{"compound": "C₁₂H₁₁BrN₂O", "space_group": "#2", "method": "hybrid DFT (HSE06)", "theoretical minimum direct band gap [eV]": 4.09, "theoretical SOC-corrected band gap [eV]": 4.03}
{"compound": "ABW-type LiZnPO₄·H₂O", "method": "hybrid DFT (HSE06)", "theoretical minimum direct band gap [eV]": 6.31, "theoretical SOC-corrected band gap [eV]": 6.22}
{"compound": "Sc₂MnNa₃Se₆", "space_group": "#12", "method": "hybrid DFT (HSE06)", "theoretical minimum direct band gap [eV]": 0.27}
{"compound": "AlAgPo₂", "space_group": "#122", "method": "HSE06+D3", "theoretical minimum direct band gap [eV]": 0.72, "density ρ [g/cm^3]": 7.14}
{"compound": "BaSrTi2O6", "space_group": "P4/mmm", "method": "hybrid DFT (HSE06)", "theoretical minimum direct band gap [eV]": 3.52, "theoretical SOC-corrected band gap [eV]": 3.29, "density ρ [g/cm^3]": 5.68, "ΔE vs. competing phases [meV/atom]": 6, "measured": "Ba0.5Sr0.5TiO3 (alloy, Pm-3m): optical gap 3.96 eV (film); BaSrTi2O6 (alloy, Pm-3m): smallest direct gap 3.96 eV (film, optical transmittance)"}
{"compound": "Ag₂Ba₂Se₃", "space_group": "#12", "method": "hybrid DFT (HSE06)", "theoretical minimum direct band gap [eV]": 2.05, "theoretical SOC-corrected band gap [eV]": 2.01}
{"compound": "Zn₂CdHgTe₄", "space_group": "#121", "method": "hybrid DFT (HSE06)", "theoretical minimum direct band gap [eV]": 1.40, "theoretical SOC-corrected band gap [eV]": 1.10}
{"compound": "CrInCdO₄", "space_group": "#74", "method": "r2SCAN+U", "theoretical minimum direct band gap [eV]": 1.76}
{"compound": "C₂₄H₂₆N₄O₁₄", "space_group": "#2", "method": "hybrid DFT (HSE06)", "theoretical minimum direct band gap [eV]": 3.65, "theoretical SOC-corrected band gap [eV]": 3.63}
{"compound": "UBeBa₂S₅", "space_group": "#36", "method": "hybrid DFT (HSE06)", "theoretical minimum direct band gap [eV]": 2.02}
{"compound": "AgCoPdO4", "space_group": "Imma", "method": "hybrid DFT (HSE06)", "theoretical minimum direct band gap [eV]": 1.75, "theoretical SOC-corrected band gap [eV]": 1.44}
{"compound": "Cd₂HgO₃", "space_group": "#166", "method": "hybrid DFT (HSE06)", "theoretical minimum direct band gap [eV]": 1.48}
{"compound": "SnHgTl₂Te₄", "space_group": "#121", "method": "hybrid DFT (HSE06)", "theoretical minimum direct band gap [eV]": 0.81}
{"compound": "RbCe(SO₄)₂·H₂O", "space_group": "#14", "method": "hybrid DFT (HSE06)", "theoretical minimum direct band gap [eV]": 4.80}
{"compound": "NiK₃Cs₂As₂", "space_group": "#194", "method": "r2SCAN+rVV10", "theoretical minimum direct band gap [eV]": 0.22}
{"compound": "PbYCuSe2S", "space_group": "Cmcm", "method": "DFT (r2SCAN)", "theoretical minimum direct band gap [eV]": 1.83, "theoretical SOC-corrected band gap [eV]": 1.38}